| compound | symmetry | method | atomic volume [Å³/atom] | expt. |
|---|---|---|---|---|
| Ru | Im-3m | r²SCAN | 14.0 | Ru (P63/mmc): volume 13.57 Å³/atom (diffraction) |
| trigonal Sb2Se | P-3m1 | r²SCAN+rVV10 | 29.1 | - |
| orthorhombic La3Fe2Ge2 | Immm | HSE03+SOC | 23.2 | - |
| tetragonal TiMnRhGa | I-4m2 | r²SCAN | 14.3 | - |